Simulation summary

| compound | space group | system | functional | result | measured |
|---|---|---|---|---|---|
| Ce4AmN5 | I4/mmm | - | r2SCAN | colour CIELAB (L*) 61; colour CIELAB (a*) -1; colour CIELAB (b*) -4; colour CIELAB (C*) 4 | - |
| Zr$_{3}$Ti$_{2}$Fe$_{2}$Pd$_{4}$Sn$_{5}$ | P4$_{2}$/nmc | - | PBEsol | bulk modulus 137 GPa | - |
| F-43m CuBr(110) on P42/mnm Bi2MgO6(110) | - | - | r²SCAN+rVV10 | work of separation 1.17 J/m²; shortest distance across 1.83 Å | - |
| ordered MgHg$_{0.5}$Cd$_{0.5}$ZnAs$_{2}$ | I4$_{1}$cd | temperature: 300 | r2SCAN | lattice thermal conductivity along c at 300 K by the Boltzmann equation in r2SCAN 0.41 W/(m K) | - |
| DyPtAs | P6$_{3}$/mmc | - | r2SCAN | bulk modulus 125 GPa | - |
| KCo$_{2}$In$_{9}$ | P6/mmm | - | r2SCAN | reflectance (450 nm) 63 %; reflectance (550 nm) 61 %; reflectance (633 nm) 63 %; reflectance (650 nm) 63 % | - |
| PtAlO$_{4}$ | I4$_{1}$md | substitutional sulfur on the oxygen site (next to 2 Al and 1 Pt), 1/16 substitution | SevenNet-0 (machine-learned potential) | substitution energy 2.49 eV | - |
| Fm-3m NaBr(100) on P4/nmm PrOI(001) | - | - | r²SCAN+rVV10 | work of separation 0.261 J/m²; shortest distance across 3.27 Å; interface dipole 0.103 eV | - |
| BaRh$_{4}$As$_{12}$ | Im$\bar{3}$ | - | r2SCAN | bulk modulus 118 GPa | - |
| K$_{2}$Ga$_{2}$As$_{3}$ | P2$_{1}$/c | ε_[100] = +1.5%, uniaxial | HSE06 | lattice constant a 14.06 Å; lattice constant b 6.767 Å; lattice constant c 15.73 Å; density 3.927 g/cm³; mean distance to the nearest neighbour 2.706 Å; shortest distance from K to its first shell of neighbours 3.183 Å | K2Ga2As3 (P21/c): a = 13.782, b = 6.739, c = 15.644 Å (diffraction structure determination, on the paper's own axes) |
| SrSiF6 | R-3m | - | r²SCAN shifted to the HSE06 gap | refractive index at 589 nm (across c) 1.44; refractive index at 589 nm (along c) 1.46 | - |
| Sr$_{2}$Ir$_{3}$PtGe$_{4}$ | P$\bar{4}$m2 | - | r2SCAN | states at the Fermi level per eV per atom of its element (Sr 4d) 0.48; states at the Fermi level per eV per atom of its element (Ir 5d) 0.63; states at the Fermi level per eV per atom of its element (Pt 5d) 0.34; states at the Fermi level per eV per atom of its element (Ge 4s) 0.042; states at the Fermi level per eV per atom of its element (Ge 4p) 0.47 | - |